When C7H8BBrO3 in P-1 is calculated with r²SCAN+rVV10, the field gradient Vzz (B) is 2.94 ×10²¹ V/m², the field gradient's asymmetry (B) is 0.35, the quadrupole coupling size (B) is 2.89 MHz, the highest NQR line (B) is 1.47 MHz, the field gradient Vzz (Br) is 72.4 ×10²¹ V/m² and the field gradient's asymmetry (Br) is 0.07.
We ran DFT-r2SCAN on Cs2LiAgF6 in P-3m1 and found that its energy above hull is 19 meV/atom, its cohesive energy is 3.47 eV/atom and its density is 4.60 g/cm³.
We ran r²SCAN+U+rVV10 on CrVO2Cl2 in Pmm2 and found that its calculated band gap is 1.56 eV.
We ran DFT-r2SCAN on In5GaAl2O12 in P1 (+3% biaxial strain in the (100) plane) and found that its lattice constant a is 5.920 Å, its lattice constant b is 6.302 Å, its lattice constant c is 6.332 Å, its density is 6.260 g/cm³, its mean distance to the nearest neighbour is 1.974 Å and its shortest distance from O to its first shell of neighbours is 1.875 Å.
We ran DFT-HSE06 on Ba7YF17 in F-43m and found that its calculated band gap with spin-orbit coupling is 8.22 eV.
We ran DFT-r2SCAN on Ca2Mg12In7 in P-3 and found that its plasma frequency is 4.24 eV, its rms Fermi velocity is 6.93 ×10⁵ m/s, its resistivity times mean free path is 21.5 ×10⁻¹⁶ Ω m², its lowest plasma frequency is 3.01 eV, its highest plasma frequency is 5.99 eV and its resistivity times mean free path along best axis is 12.7 ×10⁻¹⁶ Ω m².
We ran HSE06 with spin–orbit coupling on holes in the valence band of Cd3BeSe4 in P-43m and found that its highest power factor over relaxation time (with a coefficient of at least 100 microvolt per K, 300 K) is 9.8 ×10¹⁰ W/(m K² s).
When ScAgS2 in R-3m is calculated with DFT-PBEsol, the formation energy is -1.23 eV per atom.
We ran r²SCAN+U on CrTiWO6 in P42nm and found that its mean spins with what they induce (Cr) is 3 μB and its mean spins with what they induce (W) is 1 μB.
We ran r²SCAN+U on the (10-2) surface of Cs2Fe(SO4)2·6H2O in P21/c (ending in half a plane of H over half a plane of H and H, from the bulk band edges) and found that its surface ionization energy is 4.52 eV.
When RaZn2P2 in I4/mmm is calculated with r²SCAN shifted to the HSE06 gap, the calculated onset above band gap is 0.51 eV, the onset of direct absorption at 10 per μm is 2.77 eV, the direct absorption at 589 nm is 2.6 per μm and the efficiency of an ideal solar cell 0.5 μm thick by direct absorption is 13.7 %.
We ran r²SCAN's bands fitted to HSE06's (with spin-orbit coupling) on AgGaTe2 in I-42d and found that its band gap of the bands used, in HSE06 with spin-orbit coupling is 1.06 eV.
We ran r²SCAN+rVV10 on amorphous Si71Mg29 oxynitride with 66% N (remark: a learned potential made the glass) and found that its electronic dielectric constant is 3.55 and its static dielectric constant is 9.24.
We ran DFT-HSE06 on La3YO6 in Ia-3 and found that its calculated band gap is 4.55 eV.
When Ba3Sc2TeO9 in P63mc (at 300 K) is calculated with DFT-r2SCAN, the lattice thermal conductivity is 2.1 W/(m K), the isotopically pure lattice thermal conductivity is 2.1 W/(m K), the lattice thermal conductivity in 100 nm grains is 1.8 W/(m K), the lattice thermal diffusivity is 0.92 mm²/s, the isochoric heat capacity is 2.28 MJ/(m³ K) and the heat capacity weighted anharmonic linewidth percent of frequency is 3.2.
We ran r²SCAN+rVV10 with HSE06 band edges on Cu_Mg in Cu2MgGeTe4 in I-42m (in the growth that favours it most) and found that its formation energy with Fermi level in mid gap is -0.02 eV.
When YCoZn in C2/m is calculated with DFT-r2SCAN, the mean Bader charge (Y) is 1.59 e, the mean Bader charge (Co) is -0.93 e and the mean Bader charge (Zn) is -0.66 e.
We ran DFT-r2SCAN on Ba2CuScO4 in P4/mmm and found that its formation energy is -2.80 eV per atom.
We ran DFT-r2SCAN on Mn4ZnSnC2 in P-6m2 and found that its magnetic moment is 0.00 μB per atom.
When GaAl2As3 in I-4m2 is calculated with PBE0 (remark: doubtful: the k-mesh, or the interpolation on it, may be too coarse), the calculated smallest direct gap is 2.698 eV.
When Ge2Si in P43212 is calculated with r²SCANh, the calculated band gap is 1.52 eV.
When V_In–Al_Ga in InGaZnO4 in P2/m (an ordered alloy) is calculated with DFT-HSE06 (remark: the host may rearrange around Al_Ga–v_In(0); Al_Ga–v_In can rearrange into a lower defect; shallow levels aren't counted), the highest stable charge is 0 e.
We ran DFT-r2SCAN on Al_Si (4-fold site) in Ca2Ir4ZnSi3 in P-4m2 (1 in 9) and found that its substitution energy is -0.11 eV.
When Mg8Sn in I4/mmm is calculated with DFT-r2SCAN (remark: metallic, and in good metals electrons carry most of the heat), the bulk over shear modulus is 1.95, the longitudinal sound speed is 5.28 km/s, the transverse sound speed is 2.91 km/s, the mean sound speed is 3.24 km/s, the Debye temperature is 342 K and the minimum lattice thermal conductivity is 0.77 W/(m K).
When Pd4Mg3Al in P4/mmm (P4/mmm order with 50% unlike pairs) is calculated with DFT-PBEsol, the volume is 15.1 Å³ per atom.
We ran DFT-r2SCAN on K2CuP2O7 in P-421m and found that its magnetic moment is 0.00 μB per atom.
We ran SCAN on AlPO4 in P-6m2 and found that its volume is 15.0 Å³ per atom. In experiments on AlPO4 (P3121), the volume is 12.86 Å³/atom (diffraction).
When Mg5P8 in C2/m is calculated with DFT-r2SCAN, the energy above hull is 77 meV/atom, the cohesive energy is 3.26 eV/atom and the density is 2.57 g/cm³.
We ran DFT-r2SCAN on the (110) surface plane of Nb5Se4 in I4/m and found that its surface energy is 0.60 J/m².
When kaolinite Al2Si2O5(OH)4 is calculated with r²SCAN and r²SCAN+rVV10, the highest polar longitudinal frequency is 3838 cm-1.
When MgB4 in Pnma (at 300 K) is calculated with DFT-r2SCAN, the cubic forces at classical thermal displacements percent of harmonic is 13, the four phonon percent of heat carrying phonons scattering is 12 and the tunnelling percent of conductivity is 4.
We ran optB86b-vdW on PdAuAg2Sn6 in P2 and found that its calculated band gap is 0.00 eV.